{"formula": "2H-AgNiO2", "sg": "P63/mmc", "xc": "DFT (PBEsol)", "mean spin polarisation of a current that phonons alone scatter [%]": 0.00, "largest spin polarisation along any direction of a current that phonons alone scatter [%]": 39, "size of the mean spin polarisation of a current that phonons alone scatter [%]": 0.00, "phonon-limited resistivity at 300 K along the best direction [μΩ cm]": 133.03}
{"formula": "SrMg3SiN4", "sg": "I41/a", "xc": "vdW-DF2", "formation energy [eV/atom]": -1.11}
{"formula": "Ba3Si6O9N4", "sg": "P3", "xc": "DFT (r2SCAN)", "remark": "signs depend on the cell's orientation", "ions' part of the Pockels coefficient (r51) [pm/V]": 0.28, "ions' part of the Pockels coefficient (r13) [pm/V]": -0.33, "ions' part of the Pockels coefficient (r22) [pm/V]": 0.05, "ions' part of the Pockels coefficient (r11) [pm/V]": 0.23, "ions' part of the Pockels coefficient (r41) [pm/V]": 0.06, "ions' part of the Pockels coefficient (r33) [pm/V]": -0.03}
{"formula": "Mg4Nb2Se9", "sg": "P63/m", "xc": "TM", "hole mass (harmonic mean over directions) [m_e]": 0.419}
{"formula": "Fe3PbGe2", "sg": "P-6m2", "case": "on the lattice of Fe3Sn2Pb", "xc": "r2SCAN+rVV10", "calculated band gap [eV]": 0.00}
{"formula": "Y4SbTeSe2", "sg": "P2/m", "xc": "r2SCAN+rVV10", "states at the Fermi level per eV per atom of its element (Y 4d)": 0.67, "states at the Fermi level per eV per atom of its element (Sb 5s)": 0.005, "states at the Fermi level per eV per atom of its element (Sb 5p)": 0.11, "states at the Fermi level per eV per atom of its element (Te 5s)": 0.004, "states at the Fermi level per eV per atom of its element (Te 5p)": 0.082, "states at the Fermi level per eV per atom of its element (Se 4p)": 0.050}
{"formula": "MnAsO4", "sg": "Pnma", "xc": "hybrid DFT (HSE06)", "sizes of the largest moments within atomic spheres (Mn) [μB]": 3.29}
{"formula": "Ca3AuAl3Sn2", "sg": "P-62m", "xc": "DFT (r2SCAN)", "quadrupole coupling size (Al) [MHz]": 3.88, "highest NQR line (Al) [MHz]": 1.15, "field gradient Vzz (Sn) [×10²¹ V/m²]": -23.6, "field gradient's asymmetry (Sn)": 0.00}
{"formula": "BPSe4", "sg": "I-4", "case": "electrons", "xc": "HSE06+SOC", "Seebeck coefficient at 300 K (doping 1e+18 per cm³) [μV/K]": -498, "Seebeck coefficient at 300 K (doping 1e+19 per cm³) [μV/K]": -302, "Seebeck coefficient at 300 K (doping 1e+20 per cm³) [μV/K]": -124, "Seebeck coefficient at 300 K (doping 1e+21 per cm³) [μV/K]": -26}
{"formula": "La3NiN", "sg": "Pnma", "xc": "DFT (r2SCAN)", "interband ε2 (3 eV)": 9.5, "interband ε2 (5 eV)": 6.0}
{"formula": "L10 CrPt", "sg": "P4/mmm", "xc": "DFT (r2SCAN)", "states at the Fermi level [per eV per atom]": 0.55}
{"formula": "Ba4Zn2Sb3P", "sg": "Cm", "xc": "DFT (r2SCAN)", "electron effective mass [m_e]": 0.65}
{"formula": "4H-SiC", "case": "O–P defect pair (O_C–P_Si)", "xc": "DFT (r2SCAN)", "transition level above valence band (+3/+2) [eV]": -0.11, "transition level above valence band (+2/+1) [eV]": 0.63}
{"formula": "Co5IrNi2Si4", "sg": "I-42m", "xc": "DFT (r2SCAN)", "volume [Å³/atom]": 12.3}
{"formula": "FeRu2O6", "sg": "P42/mnm", "xc": "r2SCAN+U", "magnetic moment [μB/atom]": 0.00}
{"formula": "Sr(111)–GaN(11−20) interface", "xc": "r2SCAN+rVV10", "spacing [Å]": 1.94}
{"formula": "Ir(111)–ScB2(10−11) interface", "xc": "r2SCAN+rVV10", "remark": "this method failed its lab check", "work of separation [J/m²]": 4.34, "work of adhesion (at most twice the metal's surface energy) [J/m²]": 4.34, "contact angle [degrees]": 61}
{"formula": "BaAsS3", "sg": "P21/c", "case": "holes", "xc": "HSE06+SOC", "Seebeck coefficient at 900 K (doping 1e+18 per cm³) [μV/K]": 777, "Seebeck coefficient at 900 K (doping 1e+19 per cm³) [μV/K]": 578, "Seebeck coefficient at 900 K (doping 1e+20 per cm³) [μV/K]": 380, "Seebeck coefficient at 900 K (doping 1e+21 per cm³) [μV/K]": 177}
{"formula": "SnGe3O8", "sg": "Immm", "xc": "DFT (r2SCAN)", "percent change of axes for 1 percent of volume (a)": 0.15, "percent change of axes for 1 percent of volume (b)": 0.41, "percent change of axes for 1 percent of volume (c)": 0.44}
{"formula": "La2Rh3IrGe4", "sg": "P-4m2", "xc": "DFT (r2SCAN)", "remark": "metallic, and in good metals electrons carry most of the heat", "bulk over shear modulus": 1.75, "longitudinal sound speed [km/s]": 4.90, "transverse sound speed [km/s]": 2.79, "mean sound speed [km/s]": 3.11, "Debye temperature [K]": 348, "minimum lattice thermal conductivity [W/(m K)]": 0.83}
{"formula": "Hf2Au2In", "sg": "P42/mnm", "xc": "SOGGA11", "density of states within about 0.4 eV of the Fermi level [states/eV per atom]": 0.527}
{"formula": "zircon-type ZrSiO4(100)/TiO2(110) (P42/mnm) heterostructure", "xc": "r2SCAN+rVV10 with HSE06 band edges", "valence offset (film less substrate) [eV]": -1.59, "conduction offset (film less substrate) [eV]": 1.52}
{"formula": "Cs2SbOF5", "sg": "I4mm", "case": "(100) surface, 12.6 Å film", "xc": "r2SCAN+D3(BJ)", "surface energy [J/m2]": 0.20}
{"formula": "Mg2PtGa", "sg": "P63/mmc", "xc": "DFT (r2SCAN)", "plasma frequency [eV]": 5.50, "rms Fermi velocity [×10⁵ m/s]": 8.63, "resistivity times mean free path [×10⁻¹⁶ Ω m²]": 15.2, "lowest plasma frequency [eV]": 2.87, "highest plasma frequency [eV]": 6.43, "resistivity times mean free path along best axis [×10⁻¹⁶ Ω m²]": 11.9}
{"formula": "Ca2Ni0.5Co0.5WO6", "sg": "P21/c", "case": "random alloy", "xc": "r2SCAN+U", "mixing energy [meV/atom]": 0.2, "interaction parameter [eV per shared site]": 0.008, "density [g/cm³]": 6.01, "volume above Vegard's law [%]": 0.0}
{"formula": "Sr2Cu2FeAlO7", "sg": "Ima2", "xc": "DFT (r2SCAN)", "Neel temperature [K]": 260, "mean field temperature [K]": 680, "Curie Weiss temperature [K]": -661, "magnon bandwidth [meV]": 358, "fastest magnon speed [km/s]": 46, "slowest magnon speed [km/s]": 13}
{"formula": "perovskite PrScO3", "observed": "a = 5.78, b = 8.025, c = 5.608 Å (diffraction, on the paper's own axes)", "xc": "r2SCAN+D4", "lattice constant a [Å]": 5.797, "lattice constant b [Å]": 8.035, "lattice constant c [Å]": 5.607}
{"formula": "MoMnIr2", "sg": "P4/mmm", "xc": "DFT (PBEsol)", "elastic constant C12 [GPa]": 222.5, "elastic constant C13 [GPa]": 222.6, "elastic constant C33 [GPa]": 535.8, "elastic constant C44 [GPa]": 237.5, "largest spin moment on one atom [μB]": 1.745, "Poisson's ratio (Hill average)": 0.240}
{"formula": "Ca5Ge3", "sg": "I4/mcm", "case": "(001) surface, ending in half a plane of Ge over 2 Ca", "xc": "DFT (r2SCAN)", "outer atoms move out from slab middle (Ge) [Å]": -0.58}
{"formula": "MnSO4", "sg": "F-43m", "xc": "r2SCAN+U shifted to the HSE06 gap", "refractive index at long wavelengths": 1.41, "electronic permittivity": 2.00, "refractive index at 589 nm": 1.42, "Abbe number": 56, "onset of direct absorption at 1 per μm [eV]": 6.35, "calculated onset above band gap [eV]": 0.38}
{"formula": "Ni3Cr4NbO12", "sg": "P1", "xc": "r2SCAN+U", "energy above competing phases [meV/atom]": 37}
{"formula": "Pb3BiAuS5", "sg": "Cm", "xc": "rev-vdW-DF2", "density [g/cm³]": 7.53, "energy above competing phases [meV/atom]": 42}